NaLa$_{2}$TaO$_{6}$ (sodium lanthanum tantalum oxide) (space group P2$_{1}$/c, monoclinic)
functional: r2SCAN meta-GGA
electrons per atom (filled shells, La 5d): 1.1
band centre from the valence band top (filled shells, La 5d): -2.21 eV
electrons per atom (filled shells, La 4f): 0.2
band centre from the valence band top (filled shells, La 4f): -1.26 eV
electrons per atom (filled shells, Ta 5d): 2.3
band centre from the valence band top (filled shells, Ta 5d): -3.12 eV

Rb$_{3}$BiV$_{2}$O$_{8}$ (rubidium bismuth vanadium oxide) (space group P$\bar{3}$m1, trigonal)
functional: r2SCAN meta-GGA
electron mass (in the ab plane): 3.1 m_e
electron mass (along c): 11 m_e

V6MnNi (space group Pm-3)
functional: r2SCAN meta-GGA
interband ε2 (3 eV): 19
interband ε2 (5 eV): 9.7

Ir$_{5}$B$_{4}$ (iridium boride) (space group P6$_{3}$/mmc, hexagonal)
functional: r2SCAN meta-GGA
rms displacement at 298 K (Ir, c): 0.054 Å
rms displacement at 298 K (Ir, perpendicular to c): 0.060 Å
rms displacement at 298 K (B, c): 0.122 Å
rms displacement at 298 K (B, perpendicular to c): 0.075 Å

NbTaMo$_{4}$ intermetallic (space group Cmmm, orthorhombic)
functional: DFT (PBEsol)
remark: without LO-TO splitting
highest zone-center phonon: 271 cm⁻¹

GaBP$_{2}$ (space group P$\bar{4}$m2, tetragonal)
functional: DFT-LDA
lowest optical phonon at the zone centre (negative if imaginary): 166.7 cm⁻¹

SrGa$_{2}$O(BO$_{3}$)$_{2}$ (space group R32, rhombohedral), positive charge carriers (holes)
functional: HSE06 + spin-orbit coupling
remark: The holes are so heavy that they may hop rather than move in bands, which the calculation assumes
Seebeck coefficient at 300 K (doping 1e+18 per cm³): 810 μV/K
Seebeck coefficient at 300 K (doping 1e+19 per cm³): 611 μV/K
Seebeck coefficient at 300 K (doping 1e+20 per cm³): 413 μV/K
Seebeck coefficient at 300 K (doping 1e+21 per cm³): 212 μV/K

Ca2NiMoO6 (space group R3)
functional: r²SCAN+U
formation energy: -2.37 eV per atom

Sr2PbO4-type dicadmium stannate, using the r²SCAN-relaxed structure
functional: G0W0 from PBE
theoretical band gap: 1.84 eV

Y$_{2}$Rh$_{4}$IrB$_{4}$ (yttrium rhodium iridium boride) (space group Fmmm, orthorhombic)
functional: r2SCAN meta-GGA
resistivity times mean free path along worst axis: 27.7 ×10⁻¹⁶ Ω m²

NiAs-type SnCu, point defect Ti$_\text{Sn}$, substitution level 1/16
functional: DFT (PBEsol)
density of states within about 0.4 eV of the Fermi level: 0.422 states/eV per atom
spin polarisation near the Fermi level: 5.22 %
net spin moment of the cell: 0.803 μB
largest spin moment on one atom: 0.500 μB

Y2CuAuO4 (space group P-6m2)
functional: r2SCAN meta-GGA
rms displacement at 298 K (Y, c): 0.125 Å
rms displacement at 298 K (Y, perpendicular to c): 0.069 Å
rms displacement at 298 K (Cu, c): 0.079 Å
rms displacement at 298 K (Cu, perpendicular to c): 0.131 Å
rms displacement at 298 K (Au, c): 0.079 Å
rms displacement at 298 K (Au, perpendicular to c): 0.114 Å

CaLaTiWO$_{6}$ (space group Pc, monoclinic)
functional: r²SCAN+U
largest atomic moment: 1.35 μB
magnetisation: 0.00 T
lead of parallel spins over the best other order: -31 meV per magnetic atom

LiAsSeS (space group Pm, monoclinic)
functional: r2SCAN meta-GGA
energy above hull: 0.0 meV/atom
cohesive energy: 3.16 eV/atom
density: 3.84 g/cm³

CeMoN$_{3}$ (cerium molybdenum nitride) (space group Pnma, orthorhombic)
functional: r2SCAN meta-GGA
mean interband ε2 from 800 to 2500 nm: 19

YWO$_{4}$ (yttrium tungsten oxide) (space group Cmmm, orthorhombic)
functional: r²SCAN+U
percent change of axes for 1 percent of volume (a): 0.32
percent change of axes for 1 percent of volume (b): 0.48
percent change of axes for 1 percent of volume (c): 0.20

Ac$_{3}$Ni$_{2}$MnO$_{9}$ (actinium nickel manganese oxide) (space group P$\bar{3}$m1, trigonal)
functional: r²SCAN+U
electrons per atom (filled shells, Ni 3d): 8.1
band centre from the Fermi level (filled shells, Ni 3d): -3.73 eV
electrons per atom (filled shells, Mn 3d): 4.8
band centre from the Fermi level (filled shells, Mn 3d): -4.51 eV
electrons per atom (filled shells, Ac 6d): 1.0
band centre from the Fermi level (filled shells, Ac 6d): -3.47 eV

CdZn3Se4 (space group P-43m)
functional: r²SCANh
theoretical band gap: 2.16 eV
lab value: CdZn3Se4 (alloy, F-43m): band gap = 2.46 eV (film, 15 K, photoluminescence)

Cs3Cr2I9 (space group R-3c)
functional: r²SCAN+U+rVV10 shifted to the HSE06 gap
theoretical onset above band gap: 0.16 eV
onset of direct absorption at 10 per μm: 2.19 eV
direct absorption at 589 nm: 5.9 per μm
efficiency of an ideal solar cell 0.5 μm thick by direct absorption: 20.2 %

In$_{5}$Os(BO$_{3}$)$_{6}$ (space group P$\bar{1}$, triclinic)
functional: r2SCAN meta-GGA
volume: 10.3 Å³ per atom

Tm$_{3}$Ni$_{7}$B$_{2}$ (thulium nickel boride) (space group P6$_{3}$/mmc, hexagonal)
functional: r2SCAN meta-GGA
colour CIELAB (L*): 80
colour CIELAB (a*): 2
colour CIELAB (b*): 4
colour CIELAB (C*): 4

Pd$_{3}$PtBi$_{2}$ intermetallic (space group Immm, orthorhombic)
functional: r2SCAN meta-GGA
unscreened plasma energy of free electrons: 4.20 eV
least unscreened plasma energy over polarisations: 3.79 eV
lowest plasmon: 12.55 eV
plasmonic quality −ε1/ε2 at 633 nm: 0.34
sunlight absorbed by an opaque piece: 34 %
daylight through a 10 nm film: 18 %

Y$_{2}$MgAg$_{3}$ intermetallic (space group P$\bar{3}$m1, trigonal)
functional: r2SCAN meta-GGA
theoretical band gap: 0.00 eV

filled skutterudite CeFe4Sb12
functional: r2SCAN meta-GGA
magnetic moment: 0.00 μB per atom

BaSb2Se4 (space group P21/c), Te on Sb's site, site 4e at 0.01 0.51 0.36
functional: r²SCAN+rVV10 with HSE06 band edges
transition level above valence band (+1/-1): 0.91 eV
transition level below conduction band (+1/-1): 0.74 eV

ZrCoGa (space group P-62m)
functional: r2SCAN meta-GGA
highest mode slope: 3.1 cm-1/GPa
highest mode Gruneisen parameter: 1.85
least Gruneisen parameter of modes from 50 cm-1: 1.2
bulk modulus: 143 GPa

orthorhombic V$_{3}$B$_{4}$ (112)/hexagonal CdSe (10$\bar{1}$0) interface
functional: r²SCAN+rVV10 with HSE06 band edges
remark: this method failed a lab check: a barrier's change between two metals on one substrate
electron barrier: -0.228 eV
hole barrier: 1.69 eV

BaAuZn2Ga (space group I4mm)
functional: BLYP
remark: doubtful: it includes the strain energy of another functional's geometry
formation energy: -0.47 eV per atom

La$_{11}$Pt$_{4}$In$_{9}$ intermetallic (space group Cmmm, orthorhombic)
functional: r2SCAN meta-GGA
resistivity times mean free path along worst axis: 70.3 ×10⁻¹⁶ Ω m²

Ba$_{5}$P$_{4}$ (barium phosphide) (space group Cmce, orthorhombic), (001) facet, thickness t = 4.2 Å
functional: HSE12s
theoretical smallest direct gap: 0.813 eV

Ca$_{2}$LaBiO$_{6}$ (calcium lanthanum bismuth oxide) (space group R$\bar{3}$, rhombohedral)
functional: HSE06 hybrid DFT
lowest optical phonon at the zone centre (negative if imaginary): 127.9 cm⁻¹

KNa2O(OH) (space group I4mm)
functional: r2SCAN meta-GGA
hole mass (in the ab plane): 3.1 m_e